First-principles data

Ni2Fe [P2/m] by optPBE-vdW -> total magnetic moment per atom 1.3 μ_B/atom [experiment: Ni2Fe (alloy, Fm-3m): saturation moment per atom 1.444 μB (2 K, SQUID)]
TiV2Cr(110) [P4/mmm], film 6.2 angstroms in thickness by DFT (PBEsol) -> calculated energy gap 0.0 eV
Ag3Zn2 [Fdd2] by DFT (r2SCAN) -> CIELAB lightness L* 89, a* value -2, b* coordinate in CIELAB colour space 1, chroma (C*ab) 3
potassium cadmium trichloride [Pnma] by r2SCAN+rVV10 -> total magnetic moment per atom 0.0 μ_B/atom